LuRh6SbAs3 (P-6m2)
functional: r2SCAN
density: 10.67 g/cm³
energy above competing phases: 34 meV/atom
cohesive energy: 5.05 eV/atom
states at Fermi level: 0.52 per eV per atom

Li2FeTe2 (Ibam)
functional: r2SCAN+rVV10
density: 4.79 g/cm³
cohesive energy: 3.33 eV/atom

cubic perovskite rubidium cadmium fluoride
functional: r2SCAN
energy of formation: -2.71 eV/atom

magnesium cadmium selenide (MgCdSe2) (#160)
functional: PET-OMAD-S (machine-learned potential)
shear modulus (Hill average): 13.20 GPa
Young's modulus (Hill average): 36.36 GPa
elastic constant C11: 71.17 GPa
elastic constant C12: 40.90 GPa
elastic constant C13: 36.23 GPa
elastic constant C33: 74.32 GPa

TaReSe4 (P-6m2)
functional: optB88-vdW
volume: 22.0 Å³/atom

Ge3Sn (P-3m1), (10-10) surface, 14.4 Å film, hydrogen-capped
functional: MACE-MPA-0 (machine-learned potential)
surface energy relative to the bulk and H2 molecules: 0.245 J/m²

zinc selenide (ZnSe7) (#5)
functional: r2SCAN+rVV10
energy above competing phases: 68 meV/atom

cubic perovskite sodium niobate
functional: PBE
bulk modulus: 182 GPa
observed: NaNbO3 (Pbcm): bulk modulus = 157.5 GPa (298 K)

sodium barium zinc arsenide (Na2BaZnAs2) (#26)
functional: r2SCAN
energy of formation: -0.81 eV/atom

potassium germanide (KGe) (#63)
functional: r2SCAN
energy of formation: -0.19 eV/atom

sodium manganese fluoride (Na2Mn3F12) (#3)
functional: r2SCAN+U
density: 3.30 g/cm³
energy above competing phases: 51 meV/atom

LaTh4Ni4 intermetallic (#71)
functional: r2SCAN
density: 10.21 g/cm³
energy above competing phases: 28 meV/atom
cohesive energy: 5.46 eV/atom

α-thallium
functional: PET-OMAD-S (machine-learned potential)
volume: 28.5 Å³/atom
observed: volume = 28.57 Å³/atom (297 K, diffraction)

lithium lanthanum oxide (LiLaO2) (#62)
functional: PBE
volume: 14.8 Å³/atom

Al2PSb (#115), under 4 GPa
functional: SCAN
volume: 23.3 Å³/atom

mercury zinc sulfide (HgZn2S3) (#156)
functional: PBEsol
mean electron mass: 0.10 m_e

TiTcAl6 intermetallic (#123)
functional: r2SCAN
volume: 15.0 Å³/atom

potassium digermanate (K2Ge2O5) (#215)
functional: r2SCAN
net moment: 0.00 μB/atom

sodium peroxide (Na2O2) (#189)
functional: HSE06
computed least direct gap: 4.41 eV

scandium phosphide (Sc7P9) (#225)
functional: a learned potential, on a structure that the potential relaxed and DFT didn't
volume by a learned potential, on a structure that it relaxed and DFT didn't: 18.20 Å³ per atom
formation energy by a learned potential, on a structure that it relaxed and DFT didn't: -1.311 eV per atom
energy above rivals by a learned potential, on a structure that it relaxed and DFT didn't: 120 meV per atom

hexagonal sodium antimonide (#194)
functional: r2SCAN+rVV10
volume: 28.8 Å³/atom
observed: volume = 29.48 Å³/atom (diffraction)

L12 Ag3Mg (#221)
functional: BLYP
mean Fermi velocity: 13.02 10⁵ m/s

AgIn intermetallic (#187), biaxially strained by -2% in the (11-20) plane
functional: PBEsol
volume: 19.7 Å³/atom

Al2BSb3 (#156)
functional: PBEsol
remark: without LO-TO splitting
top optical phonon: 547 cm-1